Y₂Pd₅Ag (Pbam, #55)
functional: r²SCAN
Bader volume averaged over Y sites: 13.4 Å3
Bader volume averaged over Pd sites: 19.0 Å3
Bader volume averaged over Ag sites: 18.1 Å3

TiSnF₆ (Fm-3m, #225)
functional: PBE0
volume: 20 Å³/atom

Ti5VC3 (C2/m)
functional: r²SCAN
Bader volume averaged over Ti sites: 11.5 Å3
Bader volume averaged over V sites: 13.9 Å3
Bader volume averaged over C sites: 14.5 Å3

Rh₂ZnAl (P4/mmm, #123)
functional: r²SCAN
Rh 4d projected DOS at the Fermi level (states/eV per Rh atom): 0.37
Zn 3d projected DOS at the Fermi level (states/eV per Zn atom): 0.013
Al 3p projected DOS at the Fermi level (states/eV per Al atom): 0.13

Ce₂C₂Cl (C2/c, #15)
functional: r²SCAN
ΔEf: -1.1 eV per atom

Sr₂MnMoO₆ (I4/m, #87)
functional: r2SCAN+U shifted to the HSE06 gap
theoretical absorption onset energy minus bandgap: 0.25 eV
direct-transition absorption onset at α = 10 × 10⁴ cm⁻¹: 2.42 eV
linear absorption coefficient (direct transitions, 589 nm): 1.1 per μm
ideal solar cell efficiency η (thickness L = 0.5 μm, direct absorption): 18.3 %

Rh₂(SO₄)₃ (dirhodium trisulfate) (R-3, #148), temperature: 600 K
functional: r²SCAN
median vg (heat carriers): 2.8 km s⁻¹

Mg₃Mn₅O₄(BO₃)₄ (P1, #1)
functional: r2SCAN+U
C45: 0.4 GPa
C46: -1.5 GPa
C56: 0.2 GPa

LaAuSe2 (Pnnm)
functional: vdW-DF
conduction-band effective mass: 0.52 m0

Li₃DySb₂ (P-3m1, #164), chromium replacing lithium (Cr_Li), Wyckoff 2d, x = 1/3, y = 2/3, z = 0.15, chemical potentials most favourable to this defect
functional: r2SCAN with HSE06 band edges
formation energy (charge 0, Fermi level at VBM): 0.47 eV

Ba₂Mg₄Sn₃Bi (P-4m2, #115)
functional: r²SCAN
free-carrier plasma frequency: 4.08 eV
root mean square (RMS) electron velocity on the Fermi surface: 10.5 ×10⁵ m/s
product of resistivity and mean free path: 36.5 ×10⁻¹⁶ Ω m²
lowest plasma frequency ωp: 0.34 eV
ωp,max: 4.99 eV
product of resistivity and electron mean free path along the most favourable axis: 24.4 ×10⁻¹⁶ Ω m²

HfNb₂C₃(10-10) slab (P-3m1, #164), 11.0-Å-thick slab
functional: HSE
remark: doubtful: it includes the strain energy of another functional's geometry
surface energy γ: 3.8 J/m²

Na₂BaSrBi₂ (P-4m2, #115)
functional: N12
bulk modulus K: 20 GPa

Cs₃LaY₂S₆ (Cm, #8), cell parameters taken from Cs₃LaSc₂S₆
functional: r²SCAN
remark: without LO-TO splitting
top zone-centre optical mode: 285 1/cm

K₃PrNd₂S₆ (C2/m, #12)
functional: r2SCAN+rVV10
electron effective mass for density of states calculations: 1.4 m0
effective density of states in the conduction band at 300 K: 4e+19 per cm³
energy difference between the first and second conduction bands: 0.44 eV
hole mass: 0.96 m0
hole density-of-states effective mass: 1.7 m0
effective density of states in the valence band at 300 K: 5.6e+19 per cm³

In₂Al₃PAs₄ (Imm2, #44), (001) plane strained biaxially by +3%, remaining dimensions unchanged
functional: GGA-PBEsol
remark: doubtful
average ε∞: 12.15
isotropically averaged refractive index n(λ → ∞): 3.485

MgCr₂O₂(PO₄)₂ (Fddd, #70)
functional: r2SCAN+U
free-carrier plasma frequency: 1.90 eV
root mean square (RMS) electron velocity on the Fermi surface: 4.13 ×10⁵ m/s
product of resistivity and mean free path: 60.1 ×10⁻¹⁶ Ω m²
lowest plasma frequency ωp: 1.08 eV
ωp,max: 2.61 eV
product of resistivity and electron mean free path along the most favourable axis: 35.3 ×10⁻¹⁶ Ω m²

LiTaO₂ (P6₃/mmc, #194), free carriers (electrons)
functional: r2SCAN + spin-orbit coupling
600 K Seebeck coefficient when doped to 1e+18 carriers per cubic centimeter: -739 μV/K
600 K Seebeck coefficient when doped to 1e+19 carriers per cubic centimeter: -541 μV/K
600 K Seebeck coefficient when doped to 1e+20 carriers per cubic centimeter: -346 μV/K
600 K Seebeck coefficient when doped to 1e+21 carriers per cubic centimeter: -166 μV/K

rock-salt zirconium(III) nitride
functional: LDA
density of electronic states g(E) within roughly 0.2 eV on either side of the Fermi level: 0.322 states/eV per atom
mean Fermi velocity ⟨vF⟩: 10.45 10⁵ m/s
orientationally averaged unscreened plasma frequency: 8.989 eV
direction-averaged ρλ: 6.548 10⁻¹⁶ Ω m²
measured: ZrN (Fm-3m): plasma energy = 7.35 eV (film, 295 K, Drude-Lorentz fit to published optical spectra)

YbAl2 (Fd-3m), Cd substituting for Al, 1 in 16
functional: r²SCAN
unit-cell edge length a: 7.858 Å
mean dopant–neighbour distance over the 6 closest atoms: 2.810 Å
ΔV/V (per-atom volumes): 1.286 %

AgCuGa2O4 (P-6m2)
functional: r²SCAN
r2SCAN Boltzmann-transport lattice thermal conductivity κl along the best-conducting direction at 300 K: 27.91 W/m·K
r2SCAN lattice thermal conductivity for 50 nm grains normalized to the bulk value at 300 K: 46 %

Al8C3N4 (R3m)
functional: r²SCAN
bulk modulus K: 187 GPa

RhPd₂Pt₆ (C2/m, #12)
functional: r²SCAN
CIELAB lightness: 91
CIELAB a* (+ red, − green): 1
CIELAB yellow-blue coordinate b*: 3
C*ab: 3

Ca₅Cu₂ (C2/c, #15)
functional: r²SCAN
modulus of rigidity (G): 11 GPa
Young's modulus (Y): 29 GPa

K₂ZnCl₄ (dipotassium tetrachlorozincate) (Pna2₁, #33)
functional: r2SCAN+rVV10 shifted to the HSE06 gap
direct-transition absorption onset at α = 1 × 10⁴ cm⁻¹: 6.04 eV
theoretical absorption onset energy minus bandgap: 0.08 eV
direct-transition absorption onset at α = 10 × 10⁴ cm⁻¹: 6.78 eV
linear absorption coefficient (direct transitions, 589 nm): 0.00 per μm
ideal solar cell efficiency η (thickness L = 0.5 μm, direct absorption): 0.0 %

Fm-3m TiN(100) on I-42d AgInSe2(110)
functional: r2SCAN+rVV10 with HSE06 band edges
remark: this method failed a lab check: a barrier's change between two metals on one substrate
Schottky barrier height for electrons: 0.0618 eV
Schottky barrier height for holes: 0.821 eV

NbNi₇ (Fm-3m, #225), cell parameters taken from NbRh₇
functional: PBEsol+DMFT
maximum long-time d-shell magnetic moment in the paramagnetic phase: 0.637 Bohr magnetons
maximum instantaneous local moment of a d shell: 1.805 Bohr magnetons
m*/m_band: 2.315

PrCuSi (P63/mmc), Cu and Si on each other's sites, charge: 0
functional: r²SCAN
energy cost of swapping two nearby atoms: 0.76 eV

Ga₂AlP₃ (P3m1, #156), (0001) plane strained biaxially by +2%, remaining dimensions unchanged
functional: HSE
theoretical energy band gap: 2.2 eV

Tl₂MoCl₆ (Fm-3m, #225)
functional: r²SCAN
net magnetic moment μ: 0.2 μB/atom

kesterite Ag2ZnGeS4 (I-4)
functional: r²SCAN
remark: signs depend on the cell's orientation
piezoelectric coefficient d14: 16.6 pC/N
piezoelectric coefficient d15: -1.2 pC/N
piezoelectric coefficient d31: -1.1 pC/N
piezoelectric coefficient d36: 4.9 pC/N

MnCl4 (P2/c)
functional: r2SCAN+U+rVV10
electron effective mass for density of states calculations: 4.0 m0
effective density of states in the conduction band at 300 K: 2e+20 per cm³
energy distance to the next-lowest conduction band with the same spin orientation: 0.00 eV
separation between the spin-up and spin-down conduction band minima: 1.82 eV
hole mass: 3.1 m0
hole density-of-states effective mass: 3.4 m0